Task: estimate the r2SCAN meta-GGA result for MgNb2O5 (space group Cmcm) (on the lattice of MgTi2O5).
Answer: lowest optical phonon at the zone centre (negative if imaginary) -341.6 cm⁻¹

Q: What does r2SCAN+rVV10 shifted to the HSE06 gap give for Sc1 Se2 (space group P-1)?
A: The refractive index at long wavelengths is 2.91, the electronic permittivity is 8.47, the refractive index at 589 nm is 3.52, the birefringence at long wavelengths is 0.764, the birefringence at 589 nm is 1.491 and the onset of direct absorption at 1 per μm is 2.31 eV.

Task: estimate the r2SCAN meta-GGA result for Ag1 As2 La2 Mn1 O2 (space group P-4m2) (calculated at 300 K).
Answer: frequency below which heat is carried (50%) 58 cm-1 and frequency below which heat is carried (90%) 348 cm-1

Task: estimate the PBEsol+U result for O1 Sc2 Zr1 (space group P63/mmc).
Answer: computed band gap 0.0 eV

Q: What does r2SCAN meta-GGA give for U4Re7Si6 (space group Im-3m)?
A: The reflectance (450 nm) is 56 %, the reflectance (550 nm) is 56 %, the reflectance (633 nm) is 57 % and the reflectance (650 nm) is 56 %.

Task: estimate the r2SCAN meta-GGA result for Co2 Mn1 Zn1 (space group P4/mmm).
Answer: field gradient Vzz (Mn) -0.17 ×10²¹ V/m², field gradient's asymmetry (Mn) 0.00, quadrupole coupling size (Mn) 1.39 MHz, highest NQR line (Mn) 0.417 MHz, field gradient Vzz (Co) 2.55 ×10²¹ V/m² and field gradient's asymmetry (Co) 0.00

Q: What does PET-OMat-S (machine-learned potential) give for delafossite PtCoO2 (biaxial ε_∥ = +3%, (10-10) plane)?
A: The lowest optical phonon at the zone centre (negative if imaginary) is 152.8 cm⁻¹.

Q: What does r2SCAN meta-GGA give for Ag1 Cu2 Sc4 Zn1 (space group R-3m)?
A: The volume is 18 Å³/atom.

Q: What does r2SCAN+rVV10 give for Ce1 Cs1 Li1 Se3 (space group P21/m)?
A: The formation energy is -1.7 eV/atom.

Q: What does revTPSS give for CoGa2O4 (space group Imma)?
A: The computed least direct gap is 0.31 eV.

Q: What does DFT (PBEsol) give for Mg3Cd3Se2Te4 (space group P3m1)?
A: The lowest optical phonon at the zone centre (negative if imaginary) is 20.12 cm⁻¹.

Task: estimate the SCAN0 result for Bi1 In1 Se2 (space group R3m).
Answer: computed widest gap near the Fermi level 1.578 eV and computed gap between filled and empty levels 1.578 eV

Task: estimate the r2SCAN meta-GGA result for the arsenic-gallium pair (As(Si)–Ga(Si)) in zinc-blende SiGe (space group F-43m) (modeled as an ordered alloy) (remark: As_Si–Ga_Si(0) can rearrange into a lower defect).
Answer: lowest energy found relative to the nearest pair (charge 0, 5.55 Å apart) 0.08 eV

Q: What does r2SCAN+rVV10 with HSE06 band edges give for a tin-on-bismuth substitution (Sn(Bi)) in rhombohedral BiI3 (host decomposition products as atomic reservoirs)?
A: The formation energy with Fermi level in mid gap is 0.45 eV.

Task: estimate the rVV10 result for Nb1 S2 (space group R-3m) ((0001) biaxial strain, ε_∥ = -1.5%, ε_⊥ = 0) (remark: without LO-TO splitting).
Answer: highest zone-center phonon 388 cm-1
Experimentally, unstrained Nb1 S2 (3-layer polytype, R3m) has a highest zone-centre phonon of 450 cm⁻¹ (Raman spectroscopy).

Q: What does HSE06+BSE give for Cs2 H6 Pd1 (space group Fm-3m)?
A: The refractive index at 589 nm with excitons is 1.957.